Simulation summary

| crystal | space group | functional | result | experiment |
|---|---|---|---|---|
| orthorhombic La3Ge2Si2 | Immm | r²SCAN | shear elastic modulus 47.3 GPa; Young's modulus E 117 GPa | - |
| cubic ZrPdSn | F-43m | r²SCAN | ρ_calc 8.18 g/cm³; E_compound − E_competing phases -164 meV per atom; crystal binding energy relative to isolated atoms 5.21 eV atom⁻¹ | density = 8.32 g/cm³ (AgAsMg type, powder, X-ray density) |
| monoclinic RbCrSnO4 | Pm | HSE06 | max abs(m) in Cr atomic spheres 2.51 Bohr magnetons | - |
| orthorhombic Pd3Cu2Sn | Cmmm | r²SCAN | electric field gradient (EFG) Vzz at tin nuclei 1.83 ×10²¹ V/m²; tin electric field gradient (EFG) asymmetry parameter 0.78 | - |
| orthorhombic Y2Cu3Ga5 | Ibam | r²SCAN | volume 17.1 Å³/atom | - |
| orthorhombic BaYAuS3 | Cmcm | r²SCAN shifted to the HSE06 gap | static refractive index n(0) 2.52; electronic contribution to the dielectric constant 6.38; RI at 589 nm 2.70; Δn(λ → ∞) 0.074; birefringence at 589 nm 0.092; optical absorption edge at 1 μm⁻¹ (direct transitions only) 2.79 eV | - |
| BaSO4 | Pnma | revTPSS | effective isotropic shear modulus μ 16.0 GPa; isotropic modulus of elasticity E 43.7 GPa; isotropic Poisson's ratio 0.363; elastic stiffness c11 89.9 GPa; elastic stiffness c12 44.1 GPa; elastic stiffness c13 33.4 GPa | shear modulus = 22.8 GPa (295 K, Voigt-Reuss-Hill average of measured elastic constants), Young's modulus = 57.8 GPa (barite, polycrystal, natural massive barite), Poisson's ratio = 0.31 (barite, isotropic polycrystalline average) |
| tetragonal RaReO4 | I4_1/a | r²SCAN | effective mass of conduction electrons within the a–b plane 3.7 m_e; me*[001] 18 m_e | - |
| rhombohedral SrCu2Sn | R-3m | r²SCAN | ε2^inter(3 eV) 7.7; ε2^inter(5 eV) 4.8 | - |
| trigonal KMgMoCl6 | P-31c | HSE06 | max abs(m) in Mo atomic spheres 2.12 Bohr magnetons | - |
| monoclinic C11H12O3 | P2_1 | r²SCAN+rVV10 | C–H nearest-neighbor distance 1.08 Å; C–O nearest-neighbor distance 1.20 Å; nearest-neighbour spacing d(C–C) 1.46 Å | - |
| W2(PO4)3 | R-3 | r²SCAN+U | electron DOS effective mass 13 m_e; effective density of states at the conduction band edge at room temperature 1.2e+21 per cm³; energy difference from the first conduction band to the next with the same spin 0.00 eV; density-of-states mass md* for holes 24 m_e; valence band effective density of states Nv at room temperature 3e+21 per cm³; energy separation to the next valence band of the same spin 0.00 eV | - |